DFT results

formula  space group  lab value  functional  result
Ag<sub>5</sub>Cl<sub>7</sub>  P-1  -  r²SCAN+rVV10  energy above hull 5 meV/atom; cohesive energy 2.73 eV/atom; states at Fermi level 0.31 per eV per atom; unenhanced Sommerfeld coefficient 8.8 mJ/(mol K²); density 5.06 g/cm³
Sr<sub>2</sub>GeO<sub>3</sub>  P2<sub>1</sub>/c  -  PET-MAD, harmonic, on a structure that the potential relaxed and DFT didn't  ratio of the lowest phonon gap's upper edge to its lower (1 if there is no gap) by a learned potential 1.19; zero-point energy by a learned potential 48.7 meV per atom; vibrational entropy at 298 K by a learned potential 159.0 J/(mol K)
Li<sub>2</sub>PdSb  F-43m  -  r2SCAN  energy above hull 0.0 meV/atom; cohesive energy 3.15 eV/atom; states at Fermi level 0.31 per eV per atom; unenhanced Sommerfeld coefficient 2.92 mJ/(mol K²); density 6.30 g/cm³; formation energy with spin-orbit coupling -0.693 eV/atom
BaPd<sub>5</sub>Bi<sub>2</sub>  Immm  -  r2SCAN  energy above hull 66 meV/atom; cohesive energy 3.79 eV/atom; states at Fermi level 0.48 per eV per atom; unenhanced Sommerfeld coefficient 9.12 mJ/(mol K²); density 10.26 g/cm³; formation energy with spin-orbit coupling -0.372 eV/atom
Rb<sub>2</sub>Te<sub>2</sub>  P-62m  -  r²SCAN+rVV10  isochoric heat capacity (50 K) 70.8 J/(mol K); isochoric heat capacity (100 K) 90.0 J/(mol K); isochoric heat capacity (200 K) 97.2 J/(mol K); isochoric heat capacity (298 K) 98.4 J/(mol K); isochoric heat capacity (600 K) 99.6 J/(mol K); isochoric heat capacity (1000 K) 99.6 J/(mol K)
Cs<sub>2</sub>Pd<sub>3</sub>Te<sub>4</sub>  Fmmm  -  r²SCAN+rVV10  isochoric heat capacity (50 K) 122.4 J/(mol K); isochoric heat capacity (100 K) 181.8 J/(mol K); isochoric heat capacity (200 K) 211.5 J/(mol K); isochoric heat capacity (298 K) 218.7 J/(mol K); isochoric heat capacity (600 K) 223.2 J/(mol K); isochoric heat capacity (1000 K) 224.1 J/(mol K)
MnAlIrO<sub>6</sub>  P-31c  -  r²SCAN+U  energy above hull 121 meV/atom; states at Fermi level 0.26 per eV per atom; unenhanced Sommerfeld coefficient 5.40 mJ/(mol K²); density 7.16 g/cm³; formation energy with spin-orbit coupling -1.821 eV/atom
MgPdAgAu  F-43m  -  r2SCAN  energy above hull 62 meV/atom; cohesive energy 3.41 eV/atom; states at Fermi level 0.31 per eV per atom; unenhanced Sommerfeld coefficient 2.92 mJ/(mol K²); density 10.87 g/cm³; formation energy with spin-orbit coupling -0.386 eV/atom
ordered Pt<sub>4</sub>NiZn<sub>0.5</sub>Hg<sub>0.5</sub>  I4/mmm  -  PBEsol+DMFT  electronic heat capacity coefficient γ 32.826 mJ/(mol K²)
scrutinyite-type tin dioxide (SnO2)  -  bulk modulus 208 GPa (powder, X-ray diffraction in a diamond anvil cell); SnO2 (P42/mnm): linear thermal expansion coefficient 3.76 10⁻⁶/K (295 to 923 K), Grüneisen parameter 0.88, heat capacity 55.23 J/(mol K) (298.15 K, adiabatic calorimetry)  first-order quasi-harmonic phonons in HSE06 (with r²SCAN's k-mesh correction)  Reuss bulk modulus at 300 K by HSE06 198.6 GPa; mean linear thermal expansion from 300 to 1000 K by HSE06 5.2 10⁻⁶/K; mean linear thermal expansion at 300 K by HSE06 3.9 10⁻⁶/K; mean Grüneisen parameter at 300 K by HSE06 0.90; heat capacity at constant pressure at 300 K by HSE06 55.2 J/(mol K); thermal pressure coefficient at 300 K by HSE06 2.31 MPa/K
Ba6PdAu2  P21/c  -  r2SCAN  energy above hull 16 meV/atom; cohesive energy 3.09 eV/atom; states at Fermi level 0.83 per eV per atom; unenhanced Sommerfeld coefficient 17.64 mJ/(mol K²); density 5.49 g/cm³; formation energy with spin-orbit coupling -0.511 eV/atom
Mg3Pd  Pnma  -  r2SCAN  energy above hull 16 meV/atom; cohesive energy 2.71 eV/atom; states at Fermi level 0.40 per eV per atom; unenhanced Sommerfeld coefficient 3.76 mJ/(mol K²); density 3.75 g/cm³